DFT results

| compound | space group | system | functional | remark | result | expt. |
|---|---|---|---|---|---|---|
| intermetallic CrCoIr<sub>6</sub> | P4/mmm | - | r²SCAN | - | imaginary dielectric function ε<sub>2</sub> (interband only) at 0.5 eV 109; imaginary dielectric function ε<sub>2</sub> (interband only) at 0.75 eV 81; imaginary dielectric function ε<sub>2</sub> (interband only) at 1 eV 56; imaginary dielectric function ε<sub>2</sub> (interband only) at 1.25 eV 48; imaginary dielectric function ε<sub>2</sub> (interband only) at 1.5 eV 42; imaginary dielectric function ε<sub>2</sub> (interband only) at 2 eV 38 | - |
| GaAlP2 | R3m | holes | HSE06 with spin–orbit coupling | - | Seebeck coefficient at 600 K and a carrier concentration of 1e+18 cm⁻³ 646 uV/K; Seebeck coefficient at 600 K and a carrier concentration of 1e+19 cm⁻³ 449 uV/K; Seebeck coefficient at 600 K and a carrier concentration of 1e+20 cm⁻³ 258 uV/K; Seebeck coefficient at 600 K and a carrier concentration of 1e+21 cm⁻³ 96 uV/K | - |
| chromium nickel boride (Cr<sub>2</sub>NiB<sub>2</sub>) | Immm | - | r²SCAN | - | C<sub>11</sub> 431 GPa; C<sub>12</sub> 145 GPa; C<sub>13</sub> 156 GPa; C<sub>22</sub> 497 GPa; C<sub>23</sub> 42.9 GPa; C<sub>33</sub> 359 GPa | - |
| strontium zinc molybdenum oxide (Sr<sub>2</sub>ZnMoO<sub>6</sub>) | I4/m | Zn-site vacancy (V<sub>Zn</sub>), in the growth that favours it most | r2SCAN with HSE06 band edges | further charges may be stable | defect formation energy at the valence band maximum (q = +1) 1.95 eV; defect formation energy at the valence band maximum (q = 0) 3.81 eV; defect formation energy at the valence band maximum (q = -2) 5.71 eV | - |
| Hf4NbN5 | I4/m | - | r²SCAN | - | electric field gradient V<sub>zz</sub> at Hf -3.75 ×10²¹ V/m²; EFG asymmetry (Hf) 0.82; magnitude of e²qQ/h at the Hf site 306 MHz; highest ν<sub>NQR</sub>(Hf) 60.8 MHz; electric field gradient V<sub>zz</sub> at Nb -0.27 ×10²¹ V/m²; EFG asymmetry (Nb) 0.00 | - |
| half-Heusler VRuSb | - | Sb-site vacancy (v<sub>Sb</sub>), in the growth that favours it most | r2SCAN with HSE06 band edges | - | formation energy for E<sub>F</sub> in the middle of the band gap 4.17 eV | - |
| intermetallic Ca<sub>2</sub>Zn<sub>3</sub> | P-3m1 | - | PBEsol | doubtful | bare c-axis plasma frequency ω<sub>p</sub>,c 4.051 eV | - |
| SrRhSb2 | Cmcm | - | r2SCAN+rVV10 | - | plasma frequency ω<sub>p</sub> 3.66 eV; root mean square (RMS) electron velocity on the Fermi surface 5.04 ×10⁵ m/s; ρ<sub>0λ</sub> product 20.6 ×10⁻¹⁶ Ω m²; smallest intraband plasma frequency 2.40 eV; ω<sub>p</sub>,max 4.52 eV; ρ<sub>0λ</sub> along the best axis 15.4 ×10⁻¹⁶ Ω m² | - |
| intermetallic La<sub>2</sub>PtAu<sub>2</sub> | C2/m | - | r²SCAN | - | imaginary dielectric function ε<sub>2</sub> (interband only) at 0.5 eV 75; imaginary dielectric function ε<sub>2</sub> (interband only) at 0.75 eV 49; imaginary dielectric function ε<sub>2</sub> (interband only) at 1 eV 32; imaginary dielectric function ε<sub>2</sub> (interband only) at 1.25 eV 24; imaginary dielectric function ε<sub>2</sub> (interband only) at 1.5 eV 17; imaginary dielectric function ε<sub>2</sub> (interband only) at 2 eV 11 | - |
| yttrium iridium silicide (YIr<sub>3</sub>Si<sub>2</sub>) | P6/mmm | - | r²SCAN | - | CIELAB lightness L* 83; CIE a* -1; b* 7; CIELAB chroma C* 7 | - |
| Ce6PaO12 | R-3 | - | r2SCAN+U | One compound that might be among its lowest competing phases, Ce16O27 (from the Materials Project, space group P1, with 86 atoms in its primitive cell), went uncalculated, so the energy above the hull may be too low | hull distance 0.0 meV atom⁻¹ | - |
| CaV1.75Al0.25O4 | P21/c | random alloy | HSE06 | - | theoretical band gap 2.64 eV | - |
| Zr4Ni3Ge | Pmm2 | (112) surface, no spin | PBEsol | - | surface energy per unit area 1.93 J/m2 | - |
| potassium rhodium telluride (KRhTe<sub>2</sub>) | P-3m1 | - | r2SCAN with spin–orbit coupling | - | valence-band spin splitting Δ<sub>v</sub> 0.00 meV; VB spin-splitting coefficient α 0.00 eV Å; CB spin splitting 0.00 meV; coefficient α of the linear-in-k spin splitting in the conduction band 0.00 eV Å | - |
| sodium titanium vanadium telluride (Na<sub>3</sub>TiV<sub>2</sub>Te<sub>6</sub>) | C2/m | - | HSE06 | - | theoretical band gap 0.30 eV | - |
| platinum tin oxide (PtSnO<sub>4</sub>) | I4<sub>1</sub>md | - | r²SCAN | signs depend on the cell's orientation | linear EO (Pockels) coefficient r<sub>33</sub> -3.29 pm/V; linear EO (Pockels) coefficient r<sub>51</sub> -3.18 pm/V; linear EO (Pockels) coefficient r<sub>13</sub> -1.91 pm/V | - |
| Ba2 La2 Ni1 O12 Te2 | R-3 | - | HSE06 | - | theoretical band gap 4.64 eV | - |
| Mn6 O12 Sb1 | R-3 | at 300 K | r2SCAN+U | metallic, and in good metals electrons carry most of the heat; the lattice part leaves out scattering by electrons, so may be too high | κ<sub>L</sub> 2.9 W/m·K; lattice thermal conductivity κ<sub>pure</sub> of isotopically pure material 2.9 W/m·K; lattice thermal conductivity of a polycrystal with 100 nm grains 2.4 W/m·K; thermal diffusivity α (lattice only) 0.98 mm²/s; heat capacity at constant volume (C<sub>v</sub>) 3.02 MJ/(m³ K); specific-heat-weighted anharmonic phonon linewidth in percent of frequency 2.9 | - |
| intermetallic ScMn<sub>5</sub>Ga<sub>7</sub> | Imm2 | - | r²SCAN | - | electric field gradient V<sub>zz</sub> at Sc 1.54 ×10²¹ V/m²; EFG asymmetry (Sc) 0.09; magnitude of e²qQ/h at the Sc site 8.21 MHz; highest ν<sub>NQR</sub>(Sc) 1.76 MHz | - |
| Cd2 Mg2 S3 Se1 | P3m1 | - | r²SCAN | - | atomic volume 24.9 Å^3/atom | - |
| CaMoO3(SeO3) | P-1 | - | r²SCAN | - | C<sub>24</sub> 4.4 GPa; C<sub>25</sub> -1.7 GPa; C<sub>26</sub> 0.7 GPa; C<sub>34</sub> 3.8 GPa; C<sub>35</sub> -11.5 GPa; C<sub>36</sub> 2.6 GPa | - |
| alpha-V2O5 | Pmmn | - | PBEsol | - | ΔH<sub>f</sub> -2.33 eV atom⁻¹ | formation enthalpy -1551.3 kJ/mol, or -2.2969 eV/atom (298 K) |
| Ac2Mn2As2O3 | I4/mmm | - | r²SCAN | - | saturation magnetic polarisation J<sub>s</sub> 0.56 T; spin polarization ratio at the Fermi level 90 % | - |
| Föppl-structure Li<sub>2</sub>O<sub>2</sub> | - | - | r2SCAN+rVV10 | - | mass per unit volume 2.42 g/cm^3; signed distance to the hull of all other phases (positive above) -45 meV atom⁻¹; energy of cohesion 3.80 eV atom⁻¹ | density 2.36 g/cm³ (hexagonal) |